DFT results

* In3GaAlP5 [Cm]: DFT (PBEsol) average volume per atom 23.2 Å³/atom
* In₃O₄ [C2/c]: DFT (r2SCAN) average volume per atom 13.6 Å³/atom
* Br₂CdI₂K₂ [Ama2]: r²SCAN+rVV10 average volume per atom 37.2 Å³/atom
* Ga₃I₄InTe₄ [P1]: rVV10 average volume per atom 36.7 Å³/atom
* carbon ditelluride [Pbcn]: r²SCAN+D3(BJ) average volume per atom 34.9 Å³/atom
* stannite CdCu₂GeTe₄, +2.4% (001) biaxial strain: DFT (PBEsol) average volume per atom 28.3 Å³/atom
* As₄Ga₇Sb₃ [R3m]: PET-OMat-S+D3(BJ) (machine-learned potential) average volume per atom 25.4 Å³/atom
* AuCaSr [I4mm]: DFT (r2SCAN) average volume per atom 32.5 Å³/atom
* Cu₃Ni₃Te [P6₃/mmc]: DFT (r2SCAN) average volume per atom 12.9 Å³/atom
* AsAuS [Pca2₁]: HSE06+D3 average volume per atom 20.7 Å³/atom
* Fe₂GaPt₈ [C2/m]: DFT (r2SCAN) average volume per atom 14.8 Å³/atom
* BeHg₄Se₂Te₃ [R3m]: MACE-MPA-0 (machine-learned potential) average volume per atom 31.7 Å³/atom
* HgIr₂Se₄ [P2₁/m]: DFT (r2SCAN) average volume per atom 25.1 Å³/atom
* Cl₈H₂KTe [P-1]: r²SCAN+rVV10 average volume per atom 26.7 Å³/atom
* Hf₂PdSi₂ [Immm], P = 1.5 GPa: HSEsol average volume per atom 16.1 Å³/atom
* KRbH2F4 [I422], at 2 GPa: DFT (PBEsol) average volume per atom 13.5 Å³/atom
* ClCsCu₃O₁₀V₂Zn₂ [C2]: DFT (r2SCAN) average volume per atom 15.6 Å³/atom
* Ni₅O₈ [Imm2]: r²SCAN+U average volume per atom 10.1 Å³/atom
* FeGeRuTi [F-43m]: rev-vdW-DF2 average volume per atom 13.0 Å³/atom
* Sr4CuFe3O12 [Im-3m]: r²SCAN+U average volume per atom 11.3 Å³/atom
* CuMg₆Zn [I4/mmm]: PET-MAD-S 1.6 (machine-learned potential) average volume per atom 19.4 Å³/atom
* C₂Cr₄GeLa₂Si₃ [I4mm]: DFT (r2SCAN) average volume per atom 15.2 Å³/atom
* AlC₃Ta₄ MAX phase: DFT (r2SCAN) average volume per atom 12.8 Å³/atom [lab value: volume 12.64 Å³/atom (293 K, diffraction)]
* AlF₂NSeSi [Cc]: r²SCAN+rVV10 average volume per atom 14.9 Å³/atom
* MgTe [F-43m], +1.6% uniaxial strain along [001]: PET-OMat-S (machine-learned potential) average volume per atom 34.6 Å³/atom [lab value: unstrained MgTe (P63mc): volume 32.42 Å³/atom (diffraction)]
* Pd₃Pt₃Y₂ [Pmmm], +3% (001) biaxial strain: DFT (r2SCAN) average volume per atom 17.6 Å³/atom
* AlF₆La [Fm-3m]: DFT (r2SCAN) average volume per atom 17.7 Å³/atom
* BaO₆Sr₂Te [P2₁/c]: DFT (r2SCAN) average volume per atom 15.9 Å³/atom
* CoNi₂S₆ [P-3]: DFT (r2SCAN) average volume per atom 14.9 Å³/atom
* BaCsSb [P6₃/mmc]: DFT (PBEsol) average volume per atom 40.1 Å³/atom
* AsLa₂PPd₆ [Pmmn]: DFT (r2SCAN) average volume per atom 19.7 Å³/atom
* BaO₄Ru [P2₁/c]: DFT (r2SCAN) average volume per atom 17.2 Å³/atom